DFT results

We ran r2SCAN+rVV10 on the AlGaAs2(100) [zincblende (110)]/cubic hafnium oxide (110) interface and found that its work of separation per unit area is 1.25 J/m², its shortest interatomic distance across the interface is 1.71 Å and its interface dipole barrier is 2.54 eV.
We ran r2SCAN+U on ordered Rb0.5Na3.5CoO3 in C2/m, #12 and found that its volume is 16 Å3/atom. Measurements on it find a volume of 15.90 Å³/atom (diffraction).
We ran r2SCAN+rVV10 on yttrium fluoride (111) with a tungsten(110) overlayer (remark: this method failed a lab check: a work of adhesion's change between two substrates) and found that its interface separation energy is 0.90 J/m², its work of adhesion W_ad (at most 2γ_metal) is 0.90 J/m² and its Young contact angle θ_Y is 140 °.
We ran r2SCAN+U on TlBa2PuF8 in I-4m2 and found that its average QTAIM atomic volume of Tl is 28.0 Å³, its average QTAIM atomic volume of Ba is 24.3 Å³, its average QTAIM atomic volume of Pu is 18.4 Å³ and its average QTAIM atomic volume of F is 15.6 Å³.